Computed values

Q: What does GW (G0W0@PBE) give for NaCl (sodium chloride)?
A: The calculated energy gap is 8.13 eV.
In experiments on it, the optical gap is 7.9 eV (lowest absorption peak).